Ir₂AuTe₄ (space group #227), Br atom occupying a Te lattice site, site fraction 1/32 / HSE06 / substitution energy: 0.49 eV
AlInAs₂(001) [zincblende (100)] on top of NaBr(100) / r2SCAN+rVV10 with HSE06 band edges / valence offset (film less substrate): 2.72 eV / conduction offset (film less substrate): -1.22 eV
ThRu₂B₂ (space group #70) / r2SCAN / reflectance (450 nm): 48 % / reflectance (550 nm): 49 % / reflectance (633 nm): 54 % / reflectance (650 nm): 54 %
Cu₆Hf₂TaAs₆ (space group #162), biaxially strained by +1.5% in the (11-20) plane / r2SCAN / density of states within about 0.4 eV of the Fermi level: 0.341 states/eV per atom / energy relative to the unstrained cell: 4.193 meV/atom / mean in-plane stress, positive in tension: 2.779 GPa
LaPd₂Ga₂ (space group #129) / r2SCAN / electrons per atom (filled shells, La 5d): 2.0 / band centre from the Fermi level (filled shells, La 5d): -2.45 eV / electrons per atom (filled shells, La 4f): 0.2 / band centre from the Fermi level (filled shells, La 4f): -1.85 eV / electrons per atom (filled shells, Pd 4d): 9.2 / band centre from the Fermi level (filled shells, Pd 4d): -3.45 eV
wurtzite magnesium telluride / WC / volume: 33.4 Å³/atom; vs experimental value: volume = 32.42 Å³/atom (diffraction)
amorphous La₁₀.₄Zr₉.₄Ta₈.₇Al₆.₂O₆₅.₃ / r2SCAN with HSE06's shift (remark: a learned potential made the glass) / theoretical Tauc gap: 5.163 eV / refractive index at 633 nm: 2.034
2H-silicon, sheared by +3% between the [1-100] and [0001] axes / r2SCAN / theoretical smallest direct gap: 1.318 eV; vs experimental value: unstrained Si (Fd-3m): smallest direct gap = 3.5 eV (approximate value)
CaPd₄Ag₂ (space group #139) / r2SCAN / field gradient Vzz (Ca): 0.60 ×10²¹ V/m² / field gradient's asymmetry (Ca): 0.00 / quadrupole coupling size (Ca): 0.593 MHz / highest NQR line (Ca): 0.127 MHz / field gradient Vzz (Pd): 5.22 ×10²¹ V/m² / field gradient's asymmetry (Pd): 0.59
Rb2TlFeF6 (space group P21/c) / r2SCAN+U / largest spin moment within a sphere: 4.09 μB / best other order less best altermagnet: -1.7 meV per magnetic atom
Ti₀.₇₅Zr₀.₂₅O₂ (space group #61), disordered solid solution / r2SCAN / energy of formation: -3.39 eV/atom
Sc₅Ir₄Ag(100) surface (space group #123), 5 Sc termination above Ir₄Ag / r2SCAN / work function: 3.65 eV
ordered Sn₂Te₂Se₀.₅S₀.₅ (space group #10) / LDA (remark: doubtful) / density of states within about 0.2 eV of the Fermi level: 0.430 states/eV per atom
ZnCrVO₄ (space group #74) / GW (G₀W₀@r2SCAN) / distance between the two spins' valence tops: 1.02 eV / distance between the two spins' conduction bottoms: 0.93 eV / quasiparticle weight at valence top: 0.63 / quasiparticle weight at conduction bottom: 0.64
Al₈Si (space group #139) / r2SCAN / plasma energy: 10.8 eV / root mean square Fermi speed: 1.38 ×10⁶ m/s / coupling weighted logarithmic mean phonon energy: 24 meV / coupling weighted root mean square phonon energy: 28 meV / lambda times mean square phonon energy: 410 meV² / phonon energy below which half of lambda lies: 24 meV
La₂AgScSe₅ (space group #36) / r2SCAN+rVV10 / hole mass (along a): 0.25 m_e / hole mass (along c): 0.70 m_e / hole mass (along b): 1.9 m_e
Y₃Pd₄Ga₂ (space group #12) / r2SCAN / electrons per atom (filled shells, Ga 4p): 2.3 / band centre from the Fermi level (filled shells, Ga 4p): -2.61 eV
TiZn₂Ge (space group #123) / r2SCAN / shear modulus: 70.2 GPa / Young's modulus: 176 GPa / Poisson ratio: 0.25 / density: 7.10 g/cm³ / hydrostatic bulk modulus: 117 GPa / universal anisotropy index: 0.03
cubic GaN(100) on top of BP(100), fit 2 / r2SCAN+rVV10 / valence offset (film less substrate): -1.86 eV
KPbScCl₆ (space group #163) / r2SCAN+rVV10 shifted to the HSE06 gap / onset of direct absorption at 1 per μm: 5.06 eV / theoretical onset above band gap: 0.00 eV / onset of direct absorption at 10 per μm: 5.06 eV / direct absorption at 589 nm: 0.00 per μm / efficiency of an ideal solar cell 0.5 μm thick by direct absorption: 0.0 %
Bi₂O₂(SeO₄) (space group #68), CB electrons / HSE06 with spin–orbit coupling / Seebeck coefficient at 900 K (doping 1e+18 per cm³): -580 μV/K / Seebeck coefficient at 900 K (doping 1e+19 per cm³): -382 μV/K / Seebeck coefficient at 900 K (doping 1e+20 per cm³): -195 μV/K / Seebeck coefficient at 900 K (doping 1e+21 per cm³): -52 μV/K
Sr₂Ag (space group #12) / r2SCAN / elastic constant (C44): 12.3 GPa / elastic constant (C55): 10.9 GPa / elastic constant (C66): 9.6 GPa / elastic constant (C15): 0.6 GPa / elastic constant (C25): 0.3 GPa / elastic constant (C35): 5.5 GPa
Sr₂NiIrZn₆ (space group #166) / r2SCAN / energy of formation: -0.32 eV/atom
chalcopyrite copper iron sulfide, at T = 300 K / r2SCAN / cubic forces at classical thermal displacements percent of harmonic: 23 / four phonon percent of heat carrying phonons scattering: 20 / tunnelling percent of conductivity: 1